When Pt4NiMn3 in #139 is calculated with r2SCAN, the energy above hull is 0.0 meV/atom, the cohesive energy is 5.25 eV/atom, the states at Fermi level is 0.40 per eV per atom, the unenhanced Sommerfeld coefficient is 7.52 mJ/(mol K²), the density is 14.61 g/cm³ and the formation energy with spin-orbit coupling is -0.593 eV/atom.
We ran r2SCAN on Rh3Co7 in #12 and found that its energy above hull is 28 meV/atom, its cohesive energy is 4.93 eV/atom, its states at Fermi level is 0.78 per eV per atom, its unenhanced Sommerfeld coefficient is 18.3 mJ/(mol K²) and its density is 9.93 g/cm³.
We ran PBEsol+DMFT at 600 K with a fixed double counting on FeAl12 in Im-3 and found that its magnetic ions' share of the states at the poorer edge of the gap by DMFT, taken as 0 if there is no gap or a wide band sets it is 0.00 % and its electronic heat capacity coefficient by DMFT is 11.2 mJ/(mol K²).
When InSb3 in #63 is calculated with r2SCAN+rVV10, the energy above hull is 73 meV/atom, the cohesive energy is 2.79 eV/atom, the states at Fermi level is 0.39 per eV per atom, the unenhanced Sommerfeld coefficient is 3.64 mJ/(mol K²), the density is 6.82 g/cm³ and the formation energy with spin-orbit coupling is -0.029 eV/atom.
We ran r2SCAN on Sc11Ir4 in Fm-3m and found that its energy above hull is 0.0 meV/atom, its cohesive energy is 5.60 eV/atom, its states at Fermi level is 0.85 per eV per atom, its unenhanced Sommerfeld coefficient is 30.1 mJ/(mol K²), its density is 7.05 g/cm³ and its formation energy with spin-orbit coupling is -0.745 eV/atom.
When SnGa in #221 is calculated with r2SCAN, the energy above hull is 231 meV/atom, the cohesive energy is 2.82 eV/atom, the states at Fermi level is 0.49 per eV per atom, the unenhanced Sommerfeld coefficient is 2.30 mJ/(mol K²), the density is 6.85 g/cm³ and the formation energy with spin-orbit coupling is 0.235 eV/atom.
When AlNaSi in #129 is calculated with r2SCAN, the energy above hull is 0.0 meV/atom, the cohesive energy is 3.26 eV/atom, the states at Fermi level is 0.13 per eV per atom, the unenhanced Sommerfeld coefficient is 0.90 mJ/(mol K²) and the density is 2.10 g/cm³. When it is measured, the Sommerfeld coefficient is 2.169 mJ/(mol K²) (from 2.2 to 7 K, from the heat capacity, on a single crystal).
When Ti4GeC2Sb in #187 is calculated with PBEsol+DMFT, the electronic heat capacity coefficient γ is 11.016 mJ/(mol K²).